Li (Im-3m): theory against experiment

### Poisson's ratio
| source | value | notes |
|---|---|---|
| DFT-PBE | 0.359 | calculated |
| MACE-MPA-0 (machine-learned potential) | 0.285 | calculated |
| r²SCAN+D3(BJ) | 0.36 | calculated |
| PET-OMat-S (machine-learned potential) | 0.369 | calculated |
| r²SCAN+D3 | 0.351 | calculated |
| rev-vdW-DF2 | 0.33 | calculated |
| DFT-PBEsol | 0.359 | calculated |
| DFT (LDA) | 0.37 | calculated |
| vdW-DF-cx | 0.362 | calculated |
| DFT (r2SCAN) | 0.353 | calculated |
| WC | 0.355 | calculated |
| SevenNet-0 (machine-learned potential) | 0.369 | calculated |
| BLYP | 0.358 | calculated |
| PW91 | 0.358 | calculated |
| lab | 0.36 | bcc |

### Thermal expansion at 300 K
| source | value | notes |
|---|---|---|
| PET-OMAD-S (machine-learned potential) | 39.07 10⁻⁶/K | calculated |
| DFT-PBEsol | 39.12 10⁻⁶/K | calculated |
| DFT-PBE | 38.77 10⁻⁶/K | calculated |
| lab | 46 10⁻⁶/K | 293 K, recommended value |
| lab | 45 10⁻⁶/K | 298 K |

### Cohesive energy
| source | value | notes |
|---|---|---|
| r²SCAN+rVV10 | 1.62 eV/atom | calculated |
| DFT (r2SCAN) | 1.58 eV/atom | calculated |
| lab | 1.61 eV per atom | 298 K |
| lab | 38.1 kcal/mol, or 1.65 eV per atom | 298 K |

### C12
| source | value | notes |
|---|---|---|
| BEEF-vdW | 15.5 GPa | calculated |
| DFT-PBE | 13.57 GPa | calculated |
| WC | 12.72 GPa | calculated |
| MEAM (force field) | 12.07 GPa | calculated |
| r²SCAN+D3(BJ) | 13.51 GPa | calculated |
| r²SCAN+D3 | 13.3 GPa | calculated |
| DFT-PBEsol | 13.05 GPa | calculated |
| MACE-MPA-0 (machine-learned potential) | 14.66 GPa | calculated |
| revPBE | 12.4 GPa | calculated |
| DFT (r2SCAN) | 12.63 GPa | calculated |
| PET-OMat-S (machine-learned potential) | 12.72 GPa | calculated |
| vdW-DF-cx | 12.6 GPa | calculated |
| DFT (LDA) | 14.92 GPa | calculated |
| BLYP | 13.3 GPa | calculated |
| lab | 11.2 GPa | 298 K, EBSD-coupled nanoindentation |
| lab | 11.3 GPa | single crystal, 298 K |

### Entropy at 300 K
| source | value | notes |
|---|---|---|
| DFT-PBEsol | 27.28 J/(K mol Li) | calculated |
| DFT-PBE | 27.56 J/(K mol Li) | calculated |
| PET-OMAD-S (machine-learned potential) | 28.1 J/(K mol Li) | calculated |
| lab | 29.12 J/(mol K) | standard entropy, 298.15 K |
| lab | 29.08 J/(mol K) | standard entropy, β (bcc, A2), 298.15 K |
| lab | 28.4 J/(mol K) | standard entropy, 298 K |

### Heat capacity at 300 K
| source | value | notes |
|---|---|---|
| DFT-PBEsol | 23.48 J/(K mol Li) | calculated |
| PET-OMAD-S (machine-learned potential) | 23.41 J/(K mol Li) | calculated |
| DFT-PBE | 23.67 J/(K mol Li) | calculated |
| lab | 24.8 J/(mol K) | heat capacity, bcc, 298 K |
| lab | 24.86 J/(mol K) | heat capacity, bcc |

### Plasma energy
| source | value | notes |
|---|---|---|
| DFT (LDA) | 6.857 eV | calculated |
| DFT-PBE | 6.719 eV | calculated |
| PW91 | 6.719 eV | calculated |
| rev-vdW-DF2 | 6.693 eV | calculated |
| WC | 6.73 eV | calculated |
| PBE+D3(BJ) | 6.715 eV | calculated |
| BLYP | 6.776 eV | calculated |
| PBE+rVV10L | 6.699 eV | calculated |
| MS2 | 6.87 eV | calculated |
| optB88-vdW | 6.718 eV | calculated |
| PBE+D3 | 6.862 eV | calculated |
| DFT (r2SCAN) | 6.959 eV | calculated |
| DFT-PBEsol | 6.714 eV | calculated |
| LAK | 7.18 eV | calculated |
| lab | 6.4 eV | by fitting optical data |

### Young's modulus
| source | value | notes |
|---|---|---|
| BLYP | 11.8 GPa | calculated |
| PBEsol+SOC | 11.73 GPa | calculated |
| PET-OMAD-S (machine-learned potential) | 9 GPa | calculated |
| DFT-PBE | 11.8 GPa | calculated |
| optB88-vdW | 12.57 GPa | calculated |
| DFT-PBEsol | 11.36 GPa | calculated |
| DFT (LDA) | 11.65 GPa | calculated |
| SevenNet-0 (machine-learned potential) | 13.88 GPa | calculated |
| PET-MAD-S 1.6 (machine-learned potential) | 11.94 GPa | calculated |
| PET-OMat-S (machine-learned potential) | 10.32 GPa | calculated |
| DFT (r2SCAN) | 11.65 GPa | calculated |
| r²SCAN+D4 | 12.2 GPa | calculated |
| BEEF-vdW | 13.6 GPa | calculated |
| revPBE | 12.1 GPa | calculated |
| lab | 11.47 GPa | - |
| lab | 11.8 GPa | - |
| lab | 11.7 GPa | bcc |
| lab | 10.7 GPa | 298 K, Hill average of elastic constants measured by nanoindentation |

### Lattice constant a
| source | value | notes |
|---|---|---|
| r²SCAN+rVV10 | 3.474 Å | calculated |
| PBE0 | 3.459 Å | calculated |
| DFT-PBEsol | 3.433 Å | calculated |
| RPBE | 3.48 Å | calculated |
| DFT (r2SCAN) | 3.478 Å | calculated |
| BLYP | 3.422 Å | calculated |
| HSEsol | 3.457 Å | calculated |
| DFT-PBE | 3.435 Å | calculated |
| vdW-DF2 | 3.393 Å | calculated |
| r²SCAN0 | 3.487 Å | calculated |
| hybrid DFT (HSE06) | 3.458 Å | calculated |
| DFT (LDA) | 3.362 Å | calculated |
| LAK | 3.471 Å | calculated |
| BEEF-vdW | 3.401 Å | calculated |
| lab | 3.478 Å | 20 K, diffraction |
| lab | 3.5 Å | bcc, 298 K |
| lab | 3.509 Å | bcc, 293 K |
| lab | 3.51 Å | bcc, higher-temperature allotrope |

### Band gap
| source | value | notes |
|---|---|---|
| PW91 | 0.00 eV | calculated |
| DFT-PBE | 0.00 eV | calculated |
| revPBE | 0.00 eV | calculated |
| mBEEF | 0.00 eV | calculated |
| DFT (r2SCAN) | 0.00 eV | calculated |
| PBEsol+SOC | 0.00 eV | calculated |
| hybrid DFT (HSE06) | 0.00 eV | calculated |
| DFT (LDA) | 0.00 eV | calculated |
| GW (G0W0 from PBE) | 0.00 eV | calculated |
| DFT-PBEsol | 0.00 eV | calculated |
| HISS | 0.00 eV | calculated |
| rev-vdW-DF2 | 0.00 eV | calculated |
| BLYP | 0.00 eV | calculated |
| RPBE | 0.00 eV | calculated |
| lab | 0 eV | bcc, a metal, no gap |